DFT-HSE06 predicts that NaCa2MoF8 [Cmmm, No. 65] has a theoretical smallest direct gap of 4.93 eV.

r2SCAN+rVV10 predicts that Ca3CdSe4 [Pm-3m, No. 221] has a theoretical smallest direct gap of 0.27 eV.

r2SCAN+U predicts that Bi2NiGaO6 [R3, No. 146] has a theoretical smallest direct gap of 0.57 eV and a theoretical E_gap with SO coupling of 0.38 eV.

DFT-HSE06 predicts that CaMnInBr5 [C2/c, No. 15] has a theoretical smallest direct gap of 4.12 eV.

r2SCAN+U gives TlNiPuF6 [P-31c, No. 163] a theoretical smallest direct gap of 2.14 eV and a theoretical E_gap with SO coupling of 2.00 eV.

DFT-HSE06 predicts that NaBaIrF6 [P312] has a theoretical smallest direct gap of 4.76 eV, a theoretical E_gap with SO coupling of 4.35 eV and a theoretical min. direct gap (incl. SOC) of 4.37 eV.

DFT-HSE06 gives RbSrCrO4 [P2_1/m, No. 11] a theoretical smallest direct gap of 2.31 eV.

r2SCAN+rVV10 gives Cs5S3 [I4/m, No. 87] a theoretical smallest direct gap of 1.62 eV.

DFT-HSE06 predicts that Sr2SiSe4 [Pnma] has a theoretical smallest direct gap of 3.44 eV and a theoretical E_gap with SO coupling of 3.41 eV.

DFT-HSE06 predicts that Cs2SrCdI6 [I4/m] has a theoretical smallest direct gap of 3.38 eV.

DFT-HSE06 predicts that YFe2Br8 [Cm, No. 8] has a theoretical smallest direct gap of 1.70 eV.

DFT-HSE06 gives ZnTeO4 [Pnc2, No. 30] a theoretical smallest direct gap of 2.27 eV, a theoretical E_gap with SO coupling of 2.27 eV and a theoretical min. direct gap (incl. SOC) of 2.27 eV.

DFT-HSE06 predicts that strontium orthostannate (Sr2SnO4) [Pbam, No. 55] has a theoretical smallest direct gap of 4.21 eV. As measured, Sr2SnO4 (Cmce) has an optical gap of 4.6 eV (roughly, at an unstated temperature, by optical absorption).

r2SCAN+U predicts that potassium strontium hexanitrocuprate(II) (K2SrCu(NO2)6) [Fmmm, No. 69] has a theoretical smallest direct gap of 1.21 eV.

DFT-HSE06 predicts that BSeS [P-1] has a theoretical smallest direct gap of 2.87 eV and a theoretical E_gap with SO coupling of 2.66 eV.

DFT-HSE06 predicts that Ag2InAlTe4 [P2221] has a theoretical smallest direct gap of 1.44 eV.